Calculated properties

Formula	Space group	System	Theory	Remark	Result	experiment
CsIrP	P4/nmm	-	r2SCAN+rVV10	-	net μ_spin (SOC) 0.22 μB per formula unit	-
BrDyHI	R3m	-	r2SCAN+rVV10 shifted to the HSE06 gap	-	long-wavelength refractive index 2.22; ε_∞ 4.91; n(589 nm) 2.30; birefringence Δn at long wavelengths 0.054; double refraction for 589 nm light 0.070; Abbe coefficient 20	-
alpha-KHF2	I4/mcm	-	HSE06	without LO-TO splitting	highest Γ-point phonon frequency 1383 cm-1	highest zone-centre phonon 1450 cm⁻¹ (infrared absorption between 90 and 293 K)
AlO₆RuSr₂	Fm-3m	-	r2SCAN and HSE06	-	ε(0) 22.8	-
SrSnO3/BaZr0.75Ti0.25O3 on LaInO3(001)	-	-	a dielectric-dependent hybrid + SOC	this method failed a lab check: barrier for electrons	CBO (BaZr₀.₇₅Ti₀.₂₅O₃ relative to SrSnO₃) 0.749 eV	-
GeLi₂Se₄Th	P2/m	-	r2SCAN	-	energy above hull (E_hull) 76 meV per atom; E_coh 4.19 eV/atom; density 5.55 g cm⁻³; formation energy per atom including spin-orbit coupling -1.304 eV/atom	-
CuHf₄Rh₃	I4/mmm	-	r2SCAN	-	interband imaginary permittivity ε″ at 0.5 eV 90; interband imaginary permittivity ε″ at 0.75 eV 72; interband imaginary permittivity ε″ at 1 eV 44; interband imaginary permittivity ε″ at 1.25 eV 21; interband imaginary permittivity ε″ at 1.5 eV 13; interband imaginary permittivity ε″ at 2 eV 9.3	-
Ag₄Sc₁₁Zn₉	Cmmm	-	r2SCAN	-	computed energy gap 0.00 eV	-
Ca4InAl	C2/c	-	r2SCAN	-	reflectivity at 450 nm 53 %; reflectivity at 550 nm 66 %; reflectivity at 633 nm 68 %; reflectivity at 650 nm 68 %	-
SbTeY	I4/mmm	-	r2SCAN+rVV10	-	bulk modulus B_0 67 GPa	-
WRu4Al3	I4/mmm	(100) surface, 6.4 Å film	r2SCAN+SOC	-	computed energy gap 0.00 eV	-
Fe4Ni5Rh2	P-1	-	r2SCAN	-	occupation n_3d per Fe atom 6.6; occupied Fe 3d band centre relative to E_F -3.22 eV; occupation n_3d per Ni atom 8.8; occupied Ni 3d band centre relative to E_F -2.24 eV; occupation n_4d per Rh atom 8.4; occupied Rh 4d band centre relative to E_F -3.02 eV	-
PdSn₈Y₄	Pmm2	-	r2SCAN	-	Y 4d partial density of states at the Fermi level per eV per Y atom 0.44; Pd 4d partial density of states at the Fermi level per eV per Pd atom 0.17; Sn 5s partial density of states at the Fermi level per eV per Sn atom 0.033; Sn 5p partial density of states at the Fermi level per eV per Sn atom 0.25	-
O₅SnSrV	C2/c	-	r2SCAN+U and HSE06	-	ε_∞ 3.80; ionic permittivity 11.7; RI 1.95; birefringence δ 0.121; reflectivity below the band gap 0.104; high-frequency polarizability α_∞ 12.7 Å³ per formula unit	-
Co₄CuNiS₈	F-43m	-	r2SCAN	-	modulus of rigidity 48.3 GPa; Young's modulus (Y) 126 GPa; Poisson's ratio (μ) 0.31; density 4.93 g cm⁻³; B 109 GPa; elastic anisotropy (universal index) 0.04	-
Ag₂La₄N	P2₁/m	-	r2SCAN	-	bare plasma frequency ω_pl 2.05 eV; rms electron group velocity at E_F 2.60 ×10⁵ m/s; ρ_0λ product 33.1 ×10⁻¹⁶ Ω m²; lowest plasma frequency ω_p 1.35 eV; maximum plasma frequency 2.52 eV; resistivity scaling figure of merit ρλ for the best axis 22.6 ×10⁻¹⁶ Ω m²	-